Computed values

Compound & Space group & Case & Theory & Remark & Result & observed \\
\hline
cobalt niobate & C2/c, #15 & - & r2SCAN+U & - & formation energy from the elements -2.66 eV atom⁻¹ & - \\
nickeline (NiAs) & P63/mmc & - & PET-MAD-S 1.6 (machine-learned potential) & without LO-TO splitting & highest phonon wavenumber at q = 0 (without LO–TO splitting) 295 cm^-1 & - \\
wurtzite lithium bromide & P6_3mc, #186 & - & DFT-PBEsol & - & calculated lowest direct band-gap energy E_dir 4.824 eV & LiBr (Fm-3m): band gap = 7.9 eV \\
double perovskite Ba2ScNbO6 & - & - & DFT-PBE & - & density ρ 5.931 g cm⁻³; average nearest-neighbor distance 2.207 angstrom; unit-cell edge length a 8.289 angstrom; Sc-site bond length averaged over the 6 nearest neighbours 2.134 angstrom & a = 8.234 Å (X-ray powder diffraction) \\
strontium carbide-II & - & - & DFT (r2SCAN) & - & formation energy from the elements -0.14 eV atom⁻¹ & SrC2 (I4/mmm): formation enthalpy = -18 kcal/mol (298 K) \\
NaSr4N2I3 & R-3m, #166 & - & DFT (r2SCAN) & - & calculated electronic band gap 2.28 eV & - \\
manganese(III) fluoride & I4/mcm, #140 & - & r2SCAN+U & - & density ρ 3.33 g cm⁻³; total density of states (TDOS) at EF 0.136 per eV per atom & MnF3 (triclinic, distorted rhombohedral, P-1): density = 3.66 g/cm³ (powder, X-ray diffraction) \\
rock salt potassium iodide & - & - & DFT (r2SCAN) & - & density ρ 3.09 g cm⁻³; cohesive energy 2.76 eV atom⁻¹ & density = 3.13 g/cm³ (theoretical density), cohesive energy = 2.7 eV per atom \\
Sc2NiPd & Fm-3m, #225 & - & DFT-PBE & - & density ρ 6.18 g cm⁻³; E_compound − E_competing phases 17 meV per atom; cohesive energy 4.86 eV atom⁻¹; total density of states (TDOS) at EF 0.68 per eV per atom & - \\
LiBSnO4 & I-4, #82 & - & DFT-PBEsol & - & lowest optical phonon frequency at Γ (imaginary shown as negative) 191.2 cm^-1; mean electronic dielectric constant ε∞ 3.442; κl,avg (300 K) 8.362 W m⁻¹ K⁻¹; basal-plane (⊥ c) lattice thermal conductivity at T = 300 K 8.700 W m⁻¹ K⁻¹; κL along the c axis at 300 K 7.685 W m⁻¹ K⁻¹; Tr(κL)/3 at 300 K with zero isotopic mass variance 8.570 W m⁻¹ K⁻¹ & - \\
rock-salt SrS & Fm-3m & +0.75% biaxial strain in the (001) plane & PBE+D3(BJ) & - & calculated electronic band gap 2.49 eV & unstrained SrS (Fm-3m): band gap = 4.1 eV (298 K) \\
Li4Fe6O11 & C2, #5 & - & DFT (r2SCAN) & - & density ρ 3.68 g cm⁻³; cohesive energy 4.96 eV atom⁻¹ & - \\
ZrCd2Al & Fm-3m, #225 & - & SevenNet-l3i5 (machine-learned potential) & doubtful: the cell is unstable against strain in DFT & second-order elastic constant C11 65.19 GPa; second-order elastic constant C12 92.85 GPa; second-order elastic constant C44 22.35 GPa & - \\
Al(CN2)F & Pmmm & - & DFT (r2SCAN) & - & V/N 11.0 Å³/atom & - \\
WReAl & I4mm & - & DFT (r2SCAN) & - & V/N 14.9 Å³/atom & - \\
Li2Ni3CuB3 & C222, #21 & - & DFT (r2SCAN) & - & net magnetic moment μ 0.00 μB/atom & - \\
Li4SO & P4/mmm, #123 & - & PET-OMAD-S (machine-learned potential) & - & V/N 11.4 Å³/atom & - \\
diplatinum silicide & I4/mmm, #139 & at 3 GPa & DFT-PBEsol & - & lowest optical phonon frequency at Γ (imaginary shown as negative) 141.8 cm^-1; basal-plane resistivity due to electron-phonon scattering at 300 K 4.529 μΩ cm; ρph(300 K) along c 3.375 μΩ cm; e-ph coupling constant 0.261; electronic mean free path at T = 300 K 37.26 nm & Pt2Si (I4/mmm): resistivity = 35.2 μΩ cm (film, 295 K, four-point probe) \\
yttrium oxychloride(001) & P4/nmm, #129 & - & r2SCAN+rVV10 & - & surface semi-local DFT ionization potential (IP) 7.66 eV; surface electron affinity (semilocal DFT) 2.21 eV & - \\
SrBeGe & P4/nmm & - & DFT (r2SCAN) & - & formation energy from the elements -0.38 eV atom⁻¹ & - \\
α-SrCN2 & Pnma & - & r2SCAN, averaged at 300 K & - & avg. mh* 1.55 mₑ & - \\
KGa2 & Imma, #74 & - & DFT (r2SCAN) & - & E_compound − E_competing phases 99 meV per atom & - \\
BaAg2Te2 & Pnma, #62 & - & r2SCAN+rVV10 & - & calculated min. direct gap 1.10 eV & - \\
Cs2TlBi & Fm-3m, #225 & - & DFT-PBE & - & V/N 48.4 Å³/atom & - \\
Cu2NI(100) & C2, #5 & 4.7 Å film & PBE+D4 & - & surface electron affinity (EA) 5.03 eV & - \\
CuVO3 & Cmcm, #63 & - & r2SCAN+U & - & density ρ 3.94 g cm⁻³ & - \\
sodium yttrium sulfide & R-3m, #166 & - & DFT (r2SCAN) & - & DOS effective mass of electrons mde 1.45 mₑ; smallest principal value of the conduction-band effective mass tensor 0.52 mₑ; electron effective mass in the heaviest direction 0.74 mₑ; energy of the next band above the CBM at the same k-point, relative to the CBM 3.05 eV; valence-band DOS effective mass 2.26 mₑ; hole effective mass in the lightest direction 0.92 mₑ & - \\
KYO2 & R-3m & temperature: 300 & DFT (r2SCAN) & - & phonon thermal conductivity κph in the direction where it is highest, from the Boltzmann equation with r2SCAN at 300 K 10.95 W m⁻¹ K⁻¹; r2SCAN-BTE orientationally averaged lattice thermal conductivity at 300 K in the isotopically pure limit 8.91 W m⁻¹ K⁻¹; relative weight of four-phonon processes in the scattering of heat-conducting phonons at 300 K (r2SCAN Boltzmann transport) 9 %; MFP below which phonons contribute 50% of κ_lat at 300 K (r²SCAN, BTE) 18.7 nm & - \\
ReP2 & P6_3/mmc, #194 & - & PET-OMAD-S (machine-learned potential) & - & lowest optical phonon frequency at Γ (imaginary shown as negative) 38.29 cm^-1 & - \\
Ag2CuAl & P3m1, #156 & - & PET-OMat-S (machine-learned potential) & - & lowest optical phonon frequency at Γ (imaginary shown as negative) 45.80 cm^-1 & - \\
MnZnB4 & Pbam & - & a learned potential, quasi-harmonic to first order, on a structure that the potential relaxed and DFT didn't & - & direction-averaged linear CTE at 300 K (MLIP) 8.0 ppm/°C; linear thermal expansivity α averaged over 300–1000 K with a machine-learned force field 10.1 ppm/°C; Grüneisen parameter γ at 300 K (MLIP) 1.30; MLIP-predicted isochoric thermal pressure coefficient at 300 K 4.11 MPa/K; αa(300 K) from a machine-learned interatomic potential -1.9 ppm/°C; αb (300 K, MLIP) 15.5 ppm/°C & - \\
zinc blende cadmium selenide & F-43m, #216 & +2.4% biaxial strain in the (001) plane, other dimensions held & HSE06@PBE & - & calculated lowest direct band-gap energy E_dir 1.207 eV & unstrained CdSe (zincblende, F-43m): band gap = 1.7 eV (300 K) \\